DFT results

Crystal, Space group, System, Functional, Remark, Result, experiment
ScAlN2, P3m1, +1.6% biaxial strain in the (0001) plane, PBEsol, -, shear sound speed (polycrystalline) 3.927 km s⁻¹; Debye temperature derived from elastic moduli 568.9 K, -
AuI, "P-31m, No. 162", -, r2SCAN+rVV10, -, theoretical band gap E_g 0.82 eV, -
ordered W0.25Mo0.75N, "P-3m1, No. 164", "neutral C at an interstitial site, 32-atom supercell", PBEsol, -, density of states within about 0.4 eV of the Fermi energy 0.388 states/eV per atom, -
Tb2RuIn, "Fm-3m, No. 225", -, "a learned potential, quasi-harmonic to first order, on a structure that the potential relaxed and DFT didn't", -, coefficient of linear thermal expansion parallel to c at 300 K (machine learning force field) 10.6 ppm/K, -
EuSnP, "P4/nmm, No. 129", -, r2SCAN, -, shear modulus μ 34 GPa; Young's modulus E 84 GPa, -
Na5AuSb2, "R-3m, No. 166", -, G₀W₀@r2SCAN (with r2SCAN's spin-orbit coupling added), -, theoretical minimum direct band gap (G0W0+SOC) 1.68 eV; theoretical offset of the smallest direct gap above the band gap in G0W0 with SOC 0.80 eV, -
Li3Zn, "Fm-3m, No. 225", -, PBEsol with the coupling to phonons, -, Sommerfeld coefficient 7.53 mJ/(mol K²), -
ScAl(OH)6, "R-3, No. 148", -, r2SCAN, -, r2SCAN high-frequency relative permittivity 2.92, -
orthorhombic GeS, Pnma, -, PBE, -, enthalpy of formation -0.27 eV/atom, formation enthalpy = -69 kJ/mol (orthorhombic)
Sr3Ga2Se6, "C2/c, No. 15", -, the Wannier-Mott model (on r2SCAN's masses and permittivity), -, Wannier-Mott exciton binding energy 0.149 eV; exciton radius in the hydrogenic Wannier-Mott model 8.7 Å, -
ordered Mg0.5Zn0.5O, "P4/mmm, No. 123", -, PBE, doubtful: it includes the strain energy of another functional's geometry, mixing energy relative to MgO and ZnO in the Fm-3m structure -14.38 meV per atom, -
wurtzite GaSb, "P6_3mc, No. 186", -, r2SCAN, -, r2SCAN high-frequency relative permittivity 13.36, GaSb (F-43m): electronic permittivity = 14.44
MgFeSiO4, Imma, element: Fe, "r2SCAN, calibrated", -, ⁵⁷Fe isomer shift 1.01 mm/s, -
CaGeP2S6, "Pc, No. 7", -, r2SCAN+rVV10, -, "largest squared coupling factor of the longitudinal thickness mode 5.4 %; maximum longitudinal piezoelectric strain coefficient 12.0 pC/N; maximum longitudinal piezoelectric constant e_33 0.70 C/m2; largest transverse piezoelectric stress coefficient e31,f of a film clamped in plane 0.36 C/m2; maximum longitudinal piezoelectric voltage coefficient 95.6 mV m/N; (e31,f²/ε)_max 1.1 GPa", -
RbVF3, R-3m, -, r2SCAN+rVV10, -, mass per unit volume 4.26 g cm⁻³; cohesive energy per atom 4.78 eV/atom, -
K2TeBr2Cl4, "I4/m, No. 87", -, r2SCAN, -, r2SCAN high-frequency relative permittivity 3.52, -
GeSe, -, atomically thin sheet, PBE, -, EA 3.39 eV, -
CaC2-type LaC2, -, under uniaxial strain of +1% in the [110] direction, PBEsol, -, length of lattice vector a 3.906 Å; unit-cell edge length c 6.526 Å; mass per unit volume 5.436 g cm⁻³; average nearest-neighbor distance ⟨d_NN⟩ 1.735 Å; min. La–1NN distance 2.616 Å; longest La–neighbour distance in the first coordination sphere 2.854 Å, "unstrained LaC2 (CaC2 type, I4/mmm): density = 5290 kg/m³; unstrained LaC2 (body-centred tetragonal, I4/mmm): a = 3.94, c = 6.572 Å"
B4 MgSe, -, under 3 GPa pressure, GW (G₀W₀@PBE), -, theoretical minimum direct band gap 4.333 eV, "MgSe (zincblende, F-43m) at ambient pressure: band gap = 4.0 eV"
InGaAlP3, "P3m1, No. 156", -, RPBE, -, average electron effective mass 0.14 mₑ, -
Pd2HgPb2Bi, "Fmm2, No. 42", -, r2SCAN, -, mean atomic volume 22.8 Å³ per atom, -
Th4Sn3, I-43d, -, PBE, -, enthalpy of formation -0.48 eV/atom, -
KPt2S3, R-3m, -, r2SCAN+rVV10, -, mass per unit volume 6.46 g cm⁻³; E_hull (compound itself excluded from the hull) -33 meV per atom; cohesive energy per atom 4.51 eV/atom, KPt2S3 (phase not stated): density = 6.44 g/cm³ (288 K)
AcCuSn, "I4_1md, No. 109", -, r2SCAN, -, incompressibility 66 GPa, -